Calculated properties

Task: estimate the r2SCAN+rVV10 result for Zr5Te6 in P-3m1 (at 600 K).
Answer: wavenumber below which vibrational modes carry 50% of the heat current 35 1/cm and wavenumber below which vibrational modes carry 90% of the heat current 104 1/cm

Task: estimate the HSE result for beta-ZrSi in Cmcm.
Answer: E_f -1.03 eV/atom
Experiment gives ZrSi (orthorhombic) a formation enthalpy of -35.4 kcal/mol.

Q: What does r²SCAN give for Sc4IrZn3 in P4/mmm?
A: The per-atom electron population of the occupied Sc(3d) states is 2.1, the EF-referenced center of mass of the occupied Sc 3d partial DOS is -1.90 eV, the per-atom electron population of the occupied Ir(5d) states is 8.1, the EF-referenced center of mass of the occupied Ir 5d partial DOS is -2.89 eV, the per-atom electron population of the occupied Zn(3d) states is 9.9 and the EF-referenced center of mass of the occupied Zn 3d partial DOS is -7.29 eV.

Q: What does r2SCAN+rVV10 give for Na3LaAc2S6 in C2/m?
A: The dNN(La–S) is 2.91 Å, the dNN(Na–S) is 2.95 Å and the dNN(Ac–S) is 2.97 Å.

Task: estimate the r2SCAN+rVV10 result for Pa2ICl8 in C2/m.
Answer: Js 0.030 T

Q: What does r2SCAN+rVV10 give for an Ag(001) coating on polar orthorhombic hafnia-structured ZrO2(100)?
A: The vertical distance across the interface is 2.11 Å.

Task: estimate the r2SCAN+rVV10 result for Pnma TiSi(210) on Fm-3m SrS(100) (remark: this method failed a lab check: work of separation).
Answer: work of separation per unit area 0.750 J/m2

Task: estimate the HSE result for 8H-SiC.
Answer: V/N 10.3 A^3/atom
When it is measured, the volume is 10.34 Å³/atom (8-layer polytype, diffraction).

Q: What does r²SCAN give for HfRh6As4 in P-6m2?
A: The Im ε_inter at ħω = 3 eV is 17 and the Im ε_inter at ħω = 5 eV is 10.

Q: What does r2SCAN+D4 give for bcc Fe?
A: The Fe spin moment is 2.80 μ_B.
As measured, Fe (Im-3m) has an ordered moment of 2.2 μB (for Fe, neutron scattering).

Task: estimate the r²SCAN result for In substituting for Sn in Ni2SnAs in Pmmn (1 in 8).
Answer: N(E) within ~0.4 eV of EF 0.501 states/eV per atom

Q: What does r²SCAN give for GaSn2Bi in I-42d?
A: The degree of current spin polarization (negative when minority-spin dominated) is 0.00 %, the lowest plasma frequency ωp along any direction is 1.46 eV, the maximum directional plasma frequency ωp,max is 1.48 eV, the ρλ is 133.4 10⁻¹⁶ Ω m², the ρλ figure of merit along the optimum axis is 132.2 10⁻¹⁶ Ω m² and the ρλ along the worst axis is 135.9 10⁻¹⁶ Ω m².

Task: estimate the PBEsol+U result for cubic perovskite BaMoO3 in Pm-3m (+2.4% equibiaxial strain in (001)).
Answer: V/N 13.3 A^3/atom

Q: What does r2SCAN+rVV10 with HSE06 band edges give for P-6m2 MoP(10-10) on Pbam Bi2Al4O9(100) (remark: this method failed a lab check: a barrier's change between two metals on one substrate)?
A: The electron Schottky barrier is 2.84 eV and the hole Schottky barrier is 1.02 eV.

Task: estimate the AM05 result for Sr2LaNbO6 in I4/m (remark: doubtful).
Answer: directional harmonic mean hole mass ⟨1/mh*⟩⁻¹ 2.284 m_0

Q: What does r²SCAN give for huntite (CaMg3(CO3)4)?
A: The specific heat at constant volume at 298 K is 0.857 kJ/(kg K).